BaMg3O4 [#221]; r2SCAN+D4 (remark: doubtful: the cell and its end members may not have kept one structure); ΔE_mix vs. Fm-3m MgO and Fm-3m BaO: 735.5 meV atom⁻¹
Sr4Al3Ge [Pmm2]; r2SCAN; Vzz(Ge): 3.10 ×10²¹ V/m²; electric field gradient asymmetry η at the germanium nucleus: 0.80; magnitude of CQ(Ge): 14.7 MHz; highest Ge NQR frequency: 2.32 MHz
SrAu2In [#194]; r2SCAN; modulus of rigidity: 21.6 GPa; Young's modulus: 56.3 GPa; Poisson coefficient: 0.30; theoretical density: 9.99 g cm⁻³; bulk modulus under hydrostatic loading: 37.4 GPa; universal anisotropy index (5G_V/GR + KV/KR − 6): 1.5
CrCo5P [P4/mmm]; r2SCAN; DOS(EF): 0.74 per eV per atom
Ca2Mg3 [P4/mmm]; r2SCAN; computed band gap Eg: 0.00 eV
BaV12S16 [#8]; r2SCAN; cell volume per atom: 18.1 Å3/atom
amorphous SiCaOxNy (Si:Ca = 67:33, O:N = 82:18); r2SCAN+rVV10 (remark: a learned potential made the glass); 300 K min. thermal conductivity (Cahill-Pohl): 1.1 W/(m K); high-temperature limit of the Cahill-Pohl minimum thermal conductivity: 1.3 W/(m K); longitudinal sound speed cL: 6.38 km/s; transverse sound velocity: 3.63 km/s
Sc2Pd2Au [P4/mbm]; r2SCAN; ε1 at 633 nm: -1.5; imaginary part of the dielectric function at 633 nm: 13
NaLi3Br4 [Pm-3m]; PET-OMAD-S (machine-learned potential); transverse sound velocity vt of the polycrystalline aggregate: 2.203 km/s; θD from the mean sound velocity: 261.3 K
Si3C [#164], As_Si (next to 1 C), with 4.17% arsenic; LDA; N(E) within ~0.4 eV of EF: 0.233 states/eV per atom
InAs/In0.5625Al0.4375As0.5625Sb0.4375 heterojunction grown on GaSb(001); HSE06 with spin–orbit coupling; conduction band lineup (In0.5625Al0.4375As0.5625Sb0.4375 measured from InAs): 0.757 eV; valence band lineup (InAs measured from In0.5625Al0.4375As0.5625Sb0.4375): -0.123 eV; computed Eg(InAs): 0.263 eV; computed Eg(In0.5625Al0.4375As0.5625Sb0.4375): 0.896 eV
Sr3P2 (strontium phosphide) [#206], 300 K; r2SCAN+rVV10; phonon frequency below which 50% of the heat is carried for a grain size of 100 nm: 46 cm⁻¹; phonon frequency below which 90% of the heat is carried for a grain size of 100 nm: 91 cm⁻¹
AuScOSe [#17]; r2SCAN shifted to the HSE06 gap; computed excess of the optical onset over the energy gap: 0.27 eV; direct absorption edge (α = 10 μm⁻¹): 2.83 eV; linear absorption coefficient (direct transitions, 589 nm): 0.00 per μm; maximum theoretical PV efficiency for a 0.5-micrometer-thick absorber (direct absorption only): 13.2 %
Hf4NbN5 [#87]; r2SCAN; elastic modulus c11: 570 GPa; elastic modulus c12: 170 GPa; elastic modulus c13: 119 GPa; elastic modulus c33: 624 GPa; elastic modulus c44: 128 GPa; elastic modulus c66: 149 GPa
HgZn2Te3 [Cc], Te on Zn's site, site 4a at 0.0 0.42 0.0; r2SCAN+rVV10 with HSE06 band edges; zero-phonon line (ZPL) for hole capture at q = -2: 0.91 eV; E_rel (h⁺ capture at q = -2): 0.27 eV; mean phonon energy of the q → q + 1 hole-capture transition with q = -2: 9 meV; classical energy barrier for hole capture by multiphonon emission at charge -2: 0.37 eV; peak photon energy emitted if hole capture by the -2 charge state is radiative: 0.64 eV; full width at half maximum of the emission band at 300 K for hole capture at charge -2: 0.28 eV
Mg3BN3 (magnesium boron nitride) [#123]; PBEsol; cell volume per atom: 10.6 Å3/atom; vs experiment: Mg3BN3 (P63/mmc): volume 12.46 Å³/atom (diffraction)